DFT results

crystal  symmetry  system  theory  remark  result  expt.
In2LaBr5  Pnma  -  GW (G0W0@HSE06)  -  calculated band gap E_g 4.2 eV  -
C3H5N5  P21/c  pressurized to 1 GPa  rVV10  -  average volume per atom 8 A^3/atom  C3H5N5 (P21/c) at ambient pressure: volume = 9.31 Å³/atom (295 K, diffraction)
Zn2SrP2  I4/mmm  -  DFT-r2SCAN  -  E_above_hull 87 meV per atom; E_coh per atom 3.05 eV atom⁻¹; ρ_calc 4.65 g/cc  -
Ge3Se2S  C2/m  electron transport  HSE06 + spin-orbit coupling  -  thermopower S with 1e+18 carriers/cm³ at 600 K 4 μV/K; thermopower S with 1e+19 carriers/cm³ at 600 K -276 μV/K; thermopower S with 1e+20 carriers/cm³ at 600 K -163 μV/K; thermopower S with 1e+21 carriers/cm³ at 600 K -61 μV/K  -
amorphous In19.1Al10.3Sn8.8O61.8  -  -  r2SCAN+rVV10  a learned potential made the glass  density d 5.99 g/cc  -
(11-20) 33R-silicon carbide surface  R3m  terminated by SiC over SiC  DFT-r2SCAN  -  surface formation energy 3.1 J/m^2  SiC (phase not stated): mean surface energy = 2.8 J/m² (ceramic)
La2Pd4InAs3  P-4m2  -  DFT-r2SCAN  -  La 5d contribution to N(E_F) in states per eV per La atom 0.39; La 4f contribution to N(E_F) in states per eV per La atom 0.082; Pd 4d contribution to N(E_F) in states per eV per Pd atom 0.26; In 5s contribution to N(E_F) in states per eV per In atom 0.077; In 5p contribution to N(E_F) in states per eV per In atom 0.28; As 4s contribution to N(E_F) in states per eV per As atom 0.023  -
BiLaSe3  Pnma  -  r2SCAN+rVV10  -  V_zz(La) -8.11 ×10²¹ V/m²; asymmetry parameter of the electric field gradient at La 0.33; abs(C_Q) for La 40.4 MHz; maximum lanthanum nuclear quadrupole resonance (NQR) frequency 8.56 MHz; V_zz(Bi) 13.1 ×10²¹ V/m²; asymmetry parameter of the electric field gradient at Bi 0.09  -
perovskite calcium zirconium sulfide  -  point defect H_i  r2SCAN with HSE06 band edges  -  (+1/-1) CTL above the VBM 1.92 eV; (+1/-1) CTL below the CBM 0.11 eV  -
I41md TaAs(103) on R-3 ZnTiO3(10-14)  -  -  r2SCAN+rVV10 with HSE06 band edges  this method failed a lab check: a barrier's change between two metals on one substrate  n-type SBH 0.778 eV; p-type SBH 3.98 eV  -
VCu3  Fm-3m  -  SevenNet-l3i5 (machine-learned potential)  -  average volume per atom 12 A^3/atom  -
IrNi3B2  C2/m  -  DFT-r2SCAN  -  calculated band gap including spin-orbit coupling 0.00 eV  -
WTa2Sc3C6  C2/m  -  DFT-r2SCAN  -  bulk modulus B 254 GPa  -
bismuth chromite (BiCrO3)  C2/c  -  r2SCAN+U  -  absolute local spin moment on Cr including SOC 2.41 μB  -
CrK2I4  I4/mmm  -  r2SCAN+U+rVV10  -  ω_p 1.71 eV; root-mean-square Fermi velocity 6.50 ×10⁵ m/s; bulk resistivity × electron mean free path 113 ×10⁻¹⁶ Ω m²; minimum plasma frequency 0.27 eV; maximum plasma energy ħω_p 2.08 eV; ρλ product along the best axis 75.9 ×10⁻¹⁶ Ω m²  -
Sn2SbCl7  C2/c  -  r2SCAN+rVV10  -  V_zz(Sn) -21.5 ×10²¹ V/m²; asymmetry parameter of the electric field gradient at Sn 0.34; V_zz(Sb) -18.9 ×10²¹ V/m²; asymmetry parameter of the electric field gradient at Sb 0.50; abs(C_Q) for Sb 249 MHz; maximum antimony nuclear quadrupole resonance (NQR) frequency 71.5 MHz  -
CaTlSBr  R3m  -  r2SCAN+rVV10 shifted to the HSE06 gap  -  zero-frequency electronic refractive index 2.22; electronic contribution to the dielectric constant 4.94; refractive index at a wavelength of 589 nm 2.34; static electronic birefringence 0.031; refractive-index anisotropy at 589 nm 0.029; Abbe number 14  -
Al3TbCl12  P3112  -  DFT-HSE06  4f levels left out  calculated band gap E_g 5.7 eV  -
Ba3Al2  Cmmm  -  DFT-r2SCAN  -  magnetic moment per atom 0.0 μ_B/atom  -
RbTaO3  Pm-3m  on the lattice of KTaO3  PBEsol+SOC  -  calculated lowest direct bandgap 2.308 eV  -
Pt5Ni4Co4  I4/m  -  DFT-r2SCAN  -  magnetic moment at the Co site 2.16 μB; magnetic moment at the Ni site 0.86 μB  -
CuPuSbH  P3m1  -  DFT-r2SCAN  -  E_above_hull 0.0 meV per atom; E_coh per atom 3.64 eV atom⁻¹; ρ_calc 10.05 g/cc; DFT+SOC formation energy -0.616 eV atom⁻¹  -
Rb2TcI4Br2  C2/m  -  r2SCAN+rVV10  -  C44 5.9 GPa; C55 11.5 GPa; C66 9.0 GPa; C15 -1.7 GPa; C25 -0.2 GPa; C35 0.1 GPa  -
Zn6Eu11As12  C2/m  -  r2SCAN+rVV10  -  magnetization 1.29 T; spin polarization ratio at the Fermi level 71 %  -